Q: What does HSE06+D3 give for Mg2TeCl2 (R-3m, rhombohedral)?
A: The computed band gap is 2.01 eV.

Q: What does r²SCAN0 give for the indium iodide InI (Cmcm, orthorhombic) (lattice parameters and atomic positions from r2SCAN+rVV10)?
A: The computed band gap is 2.19 eV.

Task: estimate the DFT-HSE06 result for Mn2TeO6 (Pbcm, orthorhombic).
Answer: computed band gap 1.66 eV

Q: What does DFT-HSE06 give for Sr2GeSe4 (P21/m, monoclinic) (at the lattice parameters of Sr2GeS4)?
A: The computed band gap is 2.06 eV.
As measured, unstrained Sr2GeSe4 (Ama2) has a band gap of 2.0 eV (optical).

Q: What does DFT-HSE06 give for Tl2Ag2UTe4 (C2/m)?
A: The computed band gap is 1.33 eV.

Q: What does DFT-HSE06 give for Mn2O3F (Amm2, orthorhombic)?
A: The computed band gap is 0.33 eV.

Q: What does G0W0@r²SCAN give for cotunnite-type PbBr2 (lattice parameters and atomic positions from r2SCAN+rVV10)?
A: The computed band gap is 4.68 eV.
Experimentally, it has a band gap of 4.1 eV (8 K, two-photon excitation spectroscopy).

Q: What does DFT-HSE06 give for the palladium aluminum protactinium oxide PdAlPaO6 (P312, trigonal)?
A: The computed band gap is 3.36 eV.